HfCu4Ag (F-43m) by DFT-r2SCAN -> plasma frequency 4.47 eV, root-mean-square Fermi velocity 4.26 ×10⁵ m/s, resistivity–mean free path product (ρλ) 11.1 ×10⁻¹⁶ Ω m²
YInCu2Te4 (No. 10) by DFT-HSE06 -> computed minimum vertical band gap 0.585 eV, median optical transition energy 3.635 eV
SrCaNF (No. 160) by DFT-r2SCAN -> bulk modulus B 63 GPa
Mg2SSe (No. 166) by DFT-r2SCAN -> frequency of the lowest Γ-point optical mode (negative values denote imaginary frequencies) 137.8 cm^-1, lattice thermal conductivity (κxx + κyy + κzz)/3 at 300 K 5.519 W/m·K, κL along the c axis at 300 K 5.501 W/m·K, orientation-averaged phonon thermal conductivity at 300 K for isotopically pure material 5.681 W/m·K
CsCl-type GdAu by DFT-r2SCAN -> mean atomic volume 24 Å^3/atom; vs experiment: volume = 23.19 Å³/atom (diffraction)
RbAgNbBr6 (No. 163) by r²SCAN+rVV10 -> size of the Br NMR quadrupolar coupling CQ 130 MHz, highest Br NQR frequency 66.8 MHz
MnH2I5 (No. 1) by r²SCAN+U+rVV10 shifted to the HSE06 gap -> computed optical absorption onset relative to Eg 0.21 eV, direct optical absorption onset E_onset at 10 μm⁻¹ 1.07 eV, ideal solar cell efficiency for a 0.5 μm thick absorber with direct absorption only 20.6 %
EuRe2O8 (P-3m1) by r²SCAN+rVV10 -> E_exf per unit area 26.5 meV Å⁻², E_exf per atom 87 meV/atom, monolayer IP 4.86 eV
Cu2Au2SnPbO4 (No. 5) by DFT-PBEsol -> D_calc 9.832 g/cm³, average nearest-neighbor distance 1.967 angstrom, lattice parameter along the a axis 8.423 angstrom, b-axis lattice constant 8.188 angstrom, lattice constant c 5.976 angstrom, β (conventional cell) 131.7 deg
NpTeI (No. 59) by r²SCAN+rVV10 -> computed smallest direct gap 1.16 eV
CrRh4Ga3 (No. 166) by DFT-r2SCAN -> bulk modulus B 206 GPa
kukharenkoite-(La) (Ba2La(CO3)3F) by DFT-r2SCAN -> root-mean-square displacement of fluorine atoms along a at 298 K 0.115 angstrom, RMS atomic displacement (F, b axis, 298 K) 0.130 angstrom, root-mean-square displacement of fluorine along the c axis at 298 K 0.103 angstrom
Cs3Bi7Se12 (No. 8) by r²SCAN+rVV10 -> stiffness coefficient c44 23.7 GPa, stiffness coefficient c55 19.5 GPa, stiffness coefficient c66 15.3 GPa, stiffness coefficient c15 3.5 GPa, stiffness coefficient c25 -2.7 GPa, stiffness coefficient c35 6.3 GPa
Ra4LaIr3O12 (No. 12) by DFT-r2SCAN -> ΔHf -2.1 eV per atom
Ga7Sb5As2 (No. 160), at p = 2 GPa by DFT-HSE06 -> computed minimum vertical band gap 0.296 eV
Ti2Mo2Ru (No. 139) by MACE-MPA-0 (machine-learned potential) -> frequency of the lowest Γ-point optical mode (negative values denote imaginary frequencies) 115.3 cm^-1
Cu5ZnGe (C2/c) by DFT-r2SCAN -> hyperbolic spectral bandwidth Δ(ħω) 0.00 eV, mean imaginary part of the interband dielectric function from 800 to 2500 nm 39
Cs2CaCdBr6 (Fm-3m) by DFT-PBEsol -> electron band mass 0.30 mₑ
cotunnite-type stannous chloride (No. 62) by BLYP (remark: it relaxed far from the starting structure) -> computed smallest direct gap 3.05 eV; vs experiment: band gap = 3.9 eV
Pb3SnS4 (No. 166), biaxial ε∥ = +2.4%, (0001) plane by BEEF-vdW -> frequency of the lowest Γ-point optical mode (negative values denote imaginary frequencies) -74.31 cm^-1
Rh4PtGa5 (P4/mmm) by DFT-r2SCAN -> ρλ along the worst axis 16.0 ×10⁻¹⁶ Ω m²
Hf3GeO8 (No. 215), Ge_{i} defect by r²SCAN with HSE06 band edges -> ε(4+/2+) − Ev 3.20 eV, Ec − ε(4+/2+) 2.90 eV, ε(2+/0) − Ev 3.64 eV, Ec − ε(2+/0) 2.46 eV, ε(0/−) − Ev 3.99 eV, Ec − ε(0/−) 2.12 eV
Ir3Zn2Si (Cmmm) by DFT-r2SCAN -> density of states at the Fermi level with spin-orbit coupling 0.18 per eV per atom, spin-orbit-corrected cohesive energy E_coh 4.89 eV per atom
In2GeTe (No. 122), mobile electrons by r²SCAN + SOC (remark: The undoped crystal's own electrons and holes change the coefficient by 10 μV/K or more up to 10¹⁸ per cm³ at 600 K and up to 10¹⁸ at 900 K, and the second set's often at heavier doping and lower temperature too. Those values hang on the gap, and on giving electrons and holes the same relaxation time. r2SCAN usually makes a gap too narrow. HSE06 gives these bands a gap of 0.36 eV) -> Seebeck coefficient S at T = 300 K and doping concentration 1e+18 cm⁻³ -75 uV/K, Seebeck coefficient S at T = 300 K and doping concentration 1e+19 cm⁻³ -33 uV/K